With r²SCAN, we obtain for RbLiZnH$_{4}$ (No. 11) a calculated E$_{g}$^dir of 4.76 eV.

Calculations on Tl$_{3}$BeF$_{5}$ (No. 140) with HSE yield a calculated E$_{g}$^dir of 4.78 eV, a calculated fundamental gap including spin–orbit effects of 4.33 eV and a calculated minimum vertical band gap in the presence of SOC of 4.55 eV.

Calculations on C4H12N2S2Zn (C2/c) with HSE yield a calculated E$_{g}$^dir of 5.31 eV and a calculated fundamental gap including spin–orbit effects of 5.20 eV.

With HSE, we obtain for PuICl$_{6}$ (No. 12) a calculated E$_{g}$^dir of 0.79 eV.

With r²SCAN+rVV10, we obtain for Rb3K2NaI6 (C2/m) a calculated E$_{g}$^dir of 4.38 eV and a calculated fundamental gap including spin–orbit effects of 4.07 eV.

Calculations on SF$_{2}$ (No. 136) with HSE yield a calculated E$_{g}$^dir of 2.48 eV.

With HSE, we obtain for Sr$_{3}$Mg$_{2}$Cu$_{2}$P$_{4}$ (No. 164) a calculated E$_{g}$^dir of 1.65 eV and a calculated fundamental gap including spin–orbit effects of 0.96 eV.

Calculations on CsCuTe$_{3}$ (No. 15) with HSE yield a calculated E$_{g}$^dir of 0.81 eV and a calculated fundamental gap including spin–orbit effects of 0.50 eV.

Calculations on Tl2U3TaO12 (P-1) with HSE yield a calculated E$_{g}$^dir of 2.88 eV.

Calculations on Ba2Cu4Se6U (P21/c) with HSE yield a calculated E$_{g}$^dir of 2.08 eV.

Calculations on AgBiS2 (R-3m) with HSE yield a calculated E$_{g}$^dir of 1.85 eV, a calculated fundamental gap including spin–orbit effects of 0.68 eV and a calculated minimum vertical band gap in the presence of SOC of 1.37 eV. In experiments on AgBiS2 (alloy, Fm-3m), the band gap is 0.79 eV (photothermal deflection spectroscopy).

Calculations on ordered KI$_{0.8}$Cl$_{0.2}$ (No. 71) with HSE yield a calculated E$_{g}$^dir of 4.98 eV, a calculated fundamental gap including spin–orbit effects of 4.68 eV and a calculated minimum vertical band gap in the presence of SOC of 4.68 eV.

With revPBE+D3, we obtain for CsBi$_{3}$Se$_{5}$ (No. 62) a calculated E$_{g}$^dir of 1.16 eV.

With GW (G0W0 from r²SCAN), we obtain for Al$_{2}$TeSe$_{2}$ (No. 109) a calculated E$_{g}$^dir of 4.16 eV, a Z$_{VBM}$ of 0.78, a quasiparticle renormalization factor Z at the CBM of 0.80, a calculated fundamental gap including spin–orbit effects of 3.92 eV and a calculated minimum vertical band gap in the presence of SOC of 3.97 eV.

Calculations on AgGaSnSe4 (I-4) with HSE yield a calculated E$_{g}$^dir of 1.86 eV.

Calculations on spinel CuIn$_{5}$S$_{8}$ with HSE yield a calculated E$_{g}$^dir of 1.24 eV. Experimentally, CuIn5S8 (alloy, Fd-3m) has a smallest direct gap of 1.62 eV (300 K, photoresponse edge of a surface barrier).